Calculated properties

At the rigid-ion Morse (force field) level, geikielite (magnesium metatitanate) (space group R$\bar{3}$, rhombohedral) (+1% biaxial strain in the (11-20) plane) shows a volume of 10.7 Å³/atom. Experimentally, unstrained MgTiO3 (R-3) has a volume of 10.25 Å³/atom (diffraction). According to r2SCAN, Tm$_{2}$InTe (space group Cmcm, orthorhombic) has a volume of 27.3 Å³/atom. According to r2SCAN, YMgAuZn (space group F-43m) has a volume of 20.0 Å³/atom. According to PET-OMAD-S (machine-learned potential), BeHgZnS$_{3}$ (space group Imm2, orthorhombic) (-0.75% biaxial strain in the (100) plane) has a volume of 19.0 Å³/atom. At the LDA level, HgInTeI (space group P3m1) (+0.8% biaxial strain in the (0001) plane) shows a volume of 34.6 Å³/atom. At the r2SCAN+rVV10 level, KSrHfWO6 (space group F-43m) shows a volume of 13.0 Å³/atom. According to r2SCAN, La(HSO$_{4}$)$_{3}$ (space group P6$_{3}$, hexagonal) has a volume of 12.1 Å³/atom. At the PBEsol level, Co$_{5}$Pt$_{2}$Pd (space group R3m, rhombohedral) (spins alternating (11-20) planes) shows a volume of 12.3 Å³/atom. At the r2SCAN level, KNaCuF6 (space group P312) shows a volume of 15.9 Å³/atom. At the PBEsol level, Al$_{5}$GaPAs$_{2}$Sb$_{3}$ (space group Cm, monoclinic) shows a volume of 25.4 Å³/atom. According to LAK, InVO4 (space group Cmcm) has a volume of 13.8 Å³/atom. In the lab, it shows a volume of 13.53 Å³/atom (diffraction). At the PBEsol level, Fe$_{3}$Co$_{3}$Ni$_{2}$ (space group P2/c, monoclinic) (2 + 2 superlattice) shows a volume of 10.7 Å³/atom.